hcp Tc (P63/mmc): theory against experiment

### Young's modulus
| source | value | notes |
|---|---|---|
| DFT (PBEsol) | 399.5 GPa | calculated |
| vdW-DF2 | 300 GPa | calculated |
| r2SCAN+rVV10 | 358 GPa | calculated |
| HSEsol | 366 GPa | calculated |
| RPBE | 334 GPa | calculated |
| DFT-LDA | 408 GPa | calculated |
| PBE0 | 367 GPa | calculated |
| SevenNet-l3i5 (machine-learned potential) | 152.7 GPa | calculated |
| DFT (r2SCAN) | 346 GPa | calculated |
| DFT (PBE) | 366.9 GPa | calculated |
| r2SCAN+D3 | 361 GPa | calculated |
| optB86b-vdW | 374 GPa | calculated |
| BEEF-vdW | 343 GPa | calculated |
| hybrid DFT (HSE06) | 350 GPa | calculated |
| expt. | 322 GPa | hcp, polycrystal, 298 K |

### Volume
| source | value | notes |
|---|---|---|
| OFR2 | 14.07 Å³/atom | calculated |
| DFT-LDA | 13.75 Å³/atom | calculated |
| rev-vdW-DF2 | 14.26 Å³/atom | calculated |
| PBE0 | 13.93 Å³/atom | calculated |
| MS2 | 14.08 Å³/atom | calculated |
| PBEsol, at 300 K with vibrations, on the crystal relaxed again in that | 14.11 Å³/atom | calculated |
| DFT (r2SCAN) | 14.2 Å³/atom | calculated |
| PBE+D3 | 14.09 Å³/atom | calculated |
| r2SCAN+D3 | 14.05 Å³/atom | calculated |
| hybrid DFT (HSE06) | 13.92 Å³/atom | calculated |
| MACE-MPA-0 (machine-learned potential) | 14.67 Å³/atom | calculated |
| DFT (PBEsol) | 13.98 Å³/atom | calculated |
| vdW-DF | 14.99 Å³/atom | calculated |
| DFT (PBE) | 14.44 Å³/atom | calculated |
| expt. | 14.30 Å³/atom | diffraction |

### Heat capacity at 300 K
| source | value | notes |
|---|---|---|
| DFT (PBEsol) | 24.65 J/(K mol Tc) | calculated |
| PET-OMAD-S (machine-learned potential) | 24.07 J/(K mol Tc) | calculated |
| expt. | 24.27 J/(mol K) | heat capacity, 298 K |